Computed values

Task: estimate the r2SCAN, for the best-conducting or the mean polarisation result for MgZn2-type BaMg<sub>2</sub>.
Answer: energy of the lowest plasmon for the best-conducting or the mean polarisation 8.78 eV

Task: estimate the r2SCAN+rVV10 result for Li<sub>2</sub>BiInSe<sub>4</sub> in No. 119.
Answer: formation energy -0.86 eV per atom

Q: What does DFT (r2SCAN) give for K<sub>3</sub>Cd<sub>2</sub>F<sub>7</sub> in No. 36?
A: The volume is 17.2 Å³ per atom.

Q: What does DFT (r2SCAN) give for SrRh2Sb2 in I4/mmm?
A: The formation energy is -0.74 eV per atom.

Task: estimate the DFT (r2SCAN) result for PtCu4Al2 in R-3m.
Answer: formation energy -0.39 eV per atom

Task: estimate the anisotropic Eliashberg theory in r2SCAN result for TiCu<sub>2</sub>P in No. 63.
Answer: superconducting temperature by anisotropic Eliashberg theory in r2SCAN 2.0 K

Q: What does DFT (r2SCAN) give for Rb<sub>5</sub>W<sub>2</sub>ReO<sub>12</sub> in No. 11?
A: The density is 4.31 g/cm³ and the cohesive energy is 5.31 eV/atom.

Q: What does r2SCAN+rVV10 give for Ba<sub>3</sub>CTe in No. 127?
A: The density is 5.21 g/cm³, the energy above competing phases is 386 meV/atom, the cohesive energy is 3.88 eV/atom and the states at Fermi level is 0.64 per eV per atom.

Task: estimate the r2SCAN+rVV10 result for Ca<sub>2</sub>MgP<sub>2</sub> in No. 62.
Answer: calculated band gap 1.62 eV

Task: estimate the optB86b-vdW result for beta-GaO(OH) in Pmn21.
Answer: density 5.30 g/cm³ and energy above competing phases 9 meV/atom
Experimentally, GaO(OH) (phase not stated) has a density of 5.23 g/cm³ (orthorhombic).

Task: estimate the r2SCAN+rVV10 result for ZrBrCl in No. 186.
Answer: density 4.94 g/cm³, energy above competing phases 10 meV/atom and cohesive energy 4.69 eV/atom

Q: What does DFT (PBEsol) give for vanadium(II) selenide in No. 194 (on the lattice of NiSe)?
A: The Drude plasma energy (along c) is 5.484 eV, the resistivity times mean free path, ρλ (mean over directions) is 8.281 10⁻¹⁶ Ω m², the resistivity times mean free path, ρλ (in the basal plane) is 9.724 10⁻¹⁶ Ω m² and the resistivity times mean free path, ρλ (along c) is 6.386 10⁻¹⁶ Ω m².

Q: What does DFT (PBE) give for Z-phase CrTaN in No. 129?
A: The shear modulus is 174.1 GPa and the Young's modulus is 437 GPa.

Task: estimate the DFT (r2SCAN) result for BaSrH2I2 in P4mm.
Answer: net magnetic moment 0.00 μB per atom

Q: What does hybrid DFT (HSE06) give for TiSi3O8 in P3221?
A: The formation energy is -2.97 eV per atom.

Q: What does DFT (r2SCAN) give for HfAuAl in No. 91?
A: The net magnetic moment is 0.26 μB per atom.

Task: estimate the r2SCAN with spin-orbit coupling result for TlHgF in No. 99.
Answer: spin splitting at the conduction edge in r2SCAN 31 meV, share of the valence edge's spins on one axis in r2SCAN 50 %, spin splitting at the valence edge in r2SCAN 4 meV, Rashba coefficient of the valence edge in r2SCAN 0.31 eV Å and valley splitting of the valence edge in r2SCAN 0.000 meV

Q: What does r2SCAN+U give for chromium(IV) fluoride in No. 44 (remark: the magnetic order is undecided)?
A: The net magnetic moment is 0.00 μB per atom.

Task: estimate the hybrid DFT (HSE06) result for CuGe<sub>4</sub>P<sub>3</sub> in No. 25.
Answer: calculated band gap 0.00 eV

Task: estimate the DFT (r2SCAN) result for cubic caesium silver antimony chloride.
Answer: volume 30.6 Å³ per atom
Experiment gives it a volume of 30.32 Å³/atom (213 K, diffraction).

Task: estimate the r2SCAN+U result for Sr<sub>2</sub>BiCoO<sub>6</sub> in No. 14.
Answer: density 6.79 g/cm³

Q: What does DFT (r2SCAN) give for ReMnSi in Pnma?
A: The volume is 13.8 Å³ per atom.

Task: estimate the DFT (r2SCAN) result for Cs<sub>4</sub>Rb<sub>2</sub>Np<sub>2</sub>O<sub>9</sub> in No. 65.
Answer: density 5.81 g/cm³ and cohesive energy 4.67 eV/atom

Task: estimate the r2SCAN+U result for Cd<sub>3</sub>Ga<sub>12</sub>V<sub>2</sub>O<sub>24</sub> in No. 1 (remark: the magnetic order is undecided).
Answer: net magnetic moment 0.00 μB per atom

Task: estimate the DFT (PBE) result for caesium hexachlorogermanate in No. 225.
Answer: formation energy -1.48 eV per atom
Experiment gives Cs2GeCl6 (Fm-3m) a formation enthalpy of -1451 kJ/mol, or -1.671 eV/atom (single crystal, 298 K).

Q: What does hybrid DFT (HSE06) give for ZnMoO4 in F-43m?
A: The calculated least direct gap is 6.09 eV.
In the lab, ZnMoO4 (wolframite, P2/c) shows a band gap of 3.22 eV.

Task: estimate the r2SCAN+rVV10 result for TlLaSiS<sub>4</sub> in No. 11.
Answer: density 4.69 g/cm³, energy above competing phases -19 meV/atom and cohesive energy 4.81 eV/atom

Q: What does DFT (r2SCAN) give for GdMgPt<sub>2</sub> in No. 225?
A: The formation energy is -1.00 eV per atom.

Q: What does vdW-DF3-opt2 give for GeSbAs<sub>2</sub>Te in No. 1?
A: The net magnetic moment is 0.00 μB per atom.

Q: What does Stillinger-Weber (force field) give for Zn<sub>2</sub>CdS<sub>3</sub> in No. 36?
A: The volume is 21.4 Å³ per atom.

Task: estimate the r2SCAN+rVV10 result for NbWS in P4/nmm.
Answer: net magnetic moment 0.00 μB per atom

Q: What does DFT (r2SCAN) give for LaMgIrIn<sub>3</sub> in No. 63?
A: The formation energy is -0.52 eV per atom.